Computed values

compound  space group  case  experimental value  functional  V/N [Å³/atom]
scheelite VEuO4  -  -  -  r²SCAN  12.3
monoclinic V2I3Br3  Pm  -  -  r²SCAN+U+rVV10  32.5
Mn2NiPd9  P4/mmm  -  -  r²SCAN  14.6
triclinic Zn7CuNi4  P-1  -  -  r²SCAN  12.1
trigonal AlGa2As2Sb  P3m1  -  -  r²SCAN  24.9
orthorhombic Ga4Y  Imma  -  -  r²SCAN  18.7
tetragonal B7N2P5  I-4m2  -  -  GFN1-xTB (tight binding)  10.2
rhombohedral AuBiS2  R-3m  -  -  r²SCAN+rVV10  28.0
Ti2VPt  P4/mmm  -  -  MACE-MPA-0 (machine-learned potential)  15.4
tetragonal Zn4Ni5W  P4/mmm  -  -  r²SCAN  11.9
hexagonal CaO  P63/mmc  -  CaO (Fm-3m): volume = 13.97 Å³/atom (293 K, diffraction)  GGA-PBEsol  13.6
RbGaH4  F-43m  +1% biaxial strain in the (111) plane  -  r²SCAN+D3(BJ)-ATM  17.6
orthorhombic Ni8VNb  Pmmm  -  -  GGA-PBEsol  11.2
Pt3Se2  P-3m1  -  -  r²SCAN+rVV10  20.0
Si1−xGex (x = 0.255)  Fd-3m  disordered solid solution  -  r²SCAN  20.8
triclinic C10H15Cl2N3Zn  P-1  -  -  r²SCAN+rVV10  9.8
ZrCo2P2  I4/mmm  -  -  SOGGA  12.3
tetragonal AuRhBaSb2  P4/nmm  -  -  r²SCAN+rVV10  24.3
CrB-type NbB  Cmcm  -  volume = 11.39 Å³/atom (diffraction)  r²SCAN+SOC  11.4
monoclinic PuNp2Li3Se6  C2/m  -  -  r²SCAN  24.6
monoclinic Al5Cu3Ag2  Cm  biaxially strained by -0.8% in the (100) plane  -  r²SCAN  15.0
tetragonal Mo4WV5  P4/mmm  -  -  r²SCAN  14.3
SrSnTeO6  P312  -  -  HSE  14.6
Ba2Pd4CuGa3  P-4m2  -  -  r²SCAN  20.9